First-principles data

Calculations on Hf1 P2 Ti3 (I4mm, tetragonal) with BLYP yield a formation energy of -0.95 eV per atom.
With r2SCAN meta-GGA, we obtain for Sr2YNbO6 (P21/c) a formation energy of -3.39 eV per atom.
With MACE-MPA-0 (machine-learned potential), we obtain for MnRhNi6 (Fmmm) a formation energy of -0.04 eV per atom.
With r2SCAN+rVV10, we obtain for chalcopyrite lithium gallium telluride a formation energy of -0.72 eV per atom.
With r2SCAN+U+rVV10, we obtain for RbCo2MnBr8 (R-3) a formation energy of -0.92 eV per atom.
Calculations on C<sub>8</sub>H<sub>5</sub>IN<sub>2</sub>O<sub>6</sub> (P-1, triclinic) with HSE06+D3(BJ) (remark: doubtful: it includes the strain energy of another functional's geometry) yield a formation energy of -0.19 eV per atom.
Calculations on Ba7 Ca1 Sr4 (C2/m, monoclinic) with r2SCAN meta-GGA yield a formation energy of -0.01 eV per atom.
Calculations on Ga2 Hf1 Nb2 Zr1 (P4/mmm, tetragonal) with r2SCAN meta-GGA yield a formation energy of -0.48 eV per atom.
With r2SCAN meta-GGA, we obtain for Co1 Rh5 V6 (Immm, orthorhombic) a formation energy of -0.34 eV per atom.
Calculations on Hg1 S3 Se2 Zn4 (Imm2, orthorhombic) with r2SCAN+SOC (remark: doubtful: it includes the strain energy of another functional's geometry) yield a formation energy of -0.78 eV per atom.
With r2SCAN+rVV10, we obtain for Y3TeSe2 (P-3m1) a formation energy of -1.87 eV per atom.
With r2SCAN meta-GGA, we obtain for Li8 N1 Na1 Se3 (Pm-3m, cubic) a formation energy of -1.10 eV per atom.
With HSE06 hybrid DFT, we obtain for F6 Pd1 Sr1 (Fm-3m, cubic) a formation energy of -2.42 eV per atom.
With PET-OMAD-S (machine-learned potential), we obtain for Mg1 Pb4 Se5 (R-3m, rhombohedral) a formation energy of -0.66 eV per atom.
Calculations on cubic europium(II) fluoride with HSEsol yield a formation energy of -4.01 eV per atom. As measured, it has a formation enthalpy of -1188 kJ/mol (298 K, Knudsen effusion with gas dissociation energy).
Calculations on NiCo2S4 (Fd-3m) with r2SCAN meta-GGA yield a formation energy of -0.54 eV per atom.
With r2SCAN meta-GGA, we obtain for Ca1 Gd1 Ni2 P2 (P6<sub>3</sub>/mmc, hexagonal) a formation energy of -1.16 eV per atom.
With HSE06+D3(BJ), we obtain for Hf1 S2 Se2 Sn1 (Cm, monoclinic) a formation energy of -1.06 eV per atom.
With LAK, we obtain for Nb5Si3 (I4/mcm) a formation energy of -0.75 eV per atom. When it is measured, the formation enthalpy is -0.6695 eV/atom (powder, 298 K, direct synthesis calorimetry).
Calculations on Na2 Ni7 O14 (P-1, triclinic) with r2SCAN+U yield a formation energy of -0.98 eV per atom.
Calculations on Li1 Mg3 O11 P3 (Pnma, orthorhombic) with r2SCAN meta-GGA yield a formation energy of -2.77 eV per atom.
Calculations on Bi1 La2 N1 O3 Te1 Th2 (Pm, monoclinic) with HSE06 hybrid DFT yield a formation energy of -2.71 eV per atom.
Calculations on Bi4 Sc5 Se1 (I4/m, tetragonal) with r2SCAN meta-GGA yield a formation energy of -1.03 eV per atom.
With r2SCAN meta-GGA, we obtain for Au4 Ga1 Ge1 (P2/m, monoclinic) a formation energy of 0.01 eV per atom.
With HSE06 hybrid DFT, we obtain for Al1 In3 O6 (R3, rhombohedral) (remark: doubtful: it includes the strain energy of another functional's geometry) a formation energy of -1.95 eV per atom.
With SCAN+rVV10, we obtain for Cu1 Rh2 Ti2 Zn1 (C2/m, monoclinic) (remark: doubtful: it includes the strain energy of another functional's geometry) a formation energy of -0.62 eV per atom.
Calculations on AsSeCl (P3m1) with RPA@r2SCAN (remark: doubtful: it includes the strain energy of another functional's geometry) yield a formation energy of -0.38 eV per atom.
Calculations on FeBeSi (I4mm) with r2SCAN meta-GGA yield a formation energy of -0.25 eV per atom.
Calculations on Sc3RhSi3 (Pnma) with r2SCAN meta-GGA yield a formation energy of -1.01 eV per atom.
With r2SCAN meta-GGA, we obtain for Bi1 In1 S6 Y2 (Ibca, orthorhombic) a formation energy of -1.45 eV per atom.
Calculations on C<sub>4</sub>H<sub>10</sub>Cl<sub>4</sub>NbS<sub>2</sub> (P2<sub>1</sub>, monoclinic) with r2SCAN+rVV10 yield a formation energy of -0.52 eV per atom.
With DFT (PBEsol), we obtain for As1 Ba2 Bi2 Ca2 P1 Zn2 (Cm, monoclinic) a formation energy of -0.86 eV per atom.